DFT results

| formula | space group | case | theory | remark | top zone-centre optical mode [cm⁻¹] | experiment |
|---|---|---|---|---|---|---|
| Ca3AlGa2Si2NbO14 | C2 | - | DFT (r2SCAN) | without LO-TO splitting | 998 | - |
| chalcopyrite cadmium tin arsenide | I-42d, #122 | under uniaxial strain of +3% in the [110] direction, other dimensions fixed | DFT (r2SCAN) | without LO-TO splitting | 217 | - |
| Cs2PtCl2Br2 | Pmm2, #25 | ε_biax = -2% in the (001) plane | hybrid DFT (HSE06) | without LO-TO splitting | 309 | - |
| hcp Sc | P63/mmc | - | DFT (r2SCAN) | without LO-TO splitting | 189 | highest zone-centre phonon 230.5 cm⁻¹ (inelastic neutron scattering) |
| Li2ZrS3 | C2/m | - | DFT (r2SCAN) | without LO-TO splitting | 355 | - |
| CrSnSbO6 | P42nm, #102 | - | r2SCAN+U | without LO-TO splitting | 782 | - |
| Ga3AlPAs3 | Amm2, #38 | - | PET-OMAD-S+D3(BJ) (machine-learned potential) | without LO-TO splitting | 380 | - |
| half-Heusler YPdSb | - | - | DFT (r2SCAN) | without LO-TO splitting | 174 | - |
| aluminium phosphate | P21, #4 | - | PET-OMat-S (machine-learned potential) | without LO-TO splitting | 1231 | - |
| Mg3CdSSeTe2 | Cm, #8 | at 2 GPa | DFT-PBEsol | without LO-TO splitting | 334 | - |
| PtCuSb2 | P-3m1 | - | PET-OMAD-S (machine-learned potential) | without LO-TO splitting | 211 | - |
| In3Al2P5 | I-4m2, #119 | ε_biax = +2% in the (001) plane | r2SCAN+D4 | without LO-TO splitting | 419 | - |